Simulation summary

Q: What does PBEsol give for SnPb3STe3 in P3m1?
A: The electron effective mass is 0.26 electron masses.

Q: What does r2SCAN+rVV10 give for triclinic C₁₆H₁₉NO in P1̄, No. 2?
A: The energy above hull is 135 meV/atom, the cohesive energy is 4.85 eV/atom and the density is 1.27 g/cm³.

Task: estimate the SevenNet-0 (machine-learned potential) result for PdNi2ZnCd2 in I4mm.
Answer: volume 15.0 Å³ per atom

Q: What does r²SCAN give for FeIr2 in Cmcm?
A: The formation energy is -0.09 eV per atom.

Q: What does r2SCAN+rVV10 with HSE06 band edges give for F4̄3m TiPtSn(110) on a P2₁/m TiS₃(001) substrate?
A: The valence offset (film less substrate) is 0.19 eV and the conduction offset (film less substrate) is 0.31 eV.

Q: What does r2SCAN+U give for orthorhombic Cu₂NiF₅ in Cmcm, No. 63 (remark: may be too low, without LO-TO splitting)?
A: The highest phonon frequency is 505 cm-1.

Task: estimate the HSE06 result for monoclinic Na₄Li₅(BO₃)₃ in C2/c, No. 15.
Answer: calculated band gap 5.80 eV

Task: estimate the r²SCAN result for rhombohedral SrB₂PtO₆ in R3̄, No. 148 (-3.6% biaxial strain in the (0001) plane, other dimensions held).
Answer: electron effective mass 2.07 electron masses

Task: estimate the r²SCAN result for tetragonal HfFeGa₅ in P4/mmm, No. 123.
Answer: mean field temperature 658 K, Curie Weiss temperature -497 K and magnon bandwidth 264 meV

Task: estimate the PET-OMat-S (machine-learned potential) result for rhombohedral In₂CoNiSb₂ in R3m, No. 160.
Answer: shear modulus (Hill average) 37.10 GPa, Young's modulus (Hill average) 97.42 GPa, elastic constant C11 133.7 GPa, elastic constant C12 60.71 GPa, elastic constant C13 65.75 GPa and elastic constant C33 128.8 GPa

Q: What does r2SCAN+D3(BJ) give for rhombohedral TiSnPtS₆ in R3, No. 146 (+2% biaxial strain in the (0001) plane, other dimensions held)?
A: The electron effective mass is 1.23 electron masses.

Q: What does r²SCAN give for monoclinic Cu₃AsTe₂Se₂ in C2, No. 5 (+3% uniaxial strain along [001])?
A: The density of states within about 0.2 eV of the Fermi level is 0.306 states/eV per atom, the energy relative to the unstrained cell is 2.886 meV/atom and the uniaxial stress, positive in tension is 1.324 GPa.

Q: What does r²SCAN give for Zr6In5Al in Immm?
A: The reflectance (450 nm) is 46 %, the reflectance (550 nm) is 45 %, the reflectance (633 nm) is 48 % and the reflectance (650 nm) is 49 %.

Q: What does G₀W₀@HSE06 give for RbSc(SeO3)2 in P63mc (on the r2SCAN structure)?
A: The calculated band gap is 7.77 eV.
In the lab, it shows an optical gap of 4.9 eV (298 K, UV-vis diffuse reflectance).

Task: estimate the r²SCAN result for a-Ni–B (83 at.% Ni and 17 at.% B) (remark: a learned potential made the glass).
Answer: harmonic heat capacity (500 K) 0.469 J/(g K) and harmonic heat capacity (600 K) 0.476 J/(g K)

Task: estimate the r²SCAN result for rhombohedral chromium(III) sulfide (remark: the magnetic order is undecided).
Answer: magnetic moment 0.00 μB per atom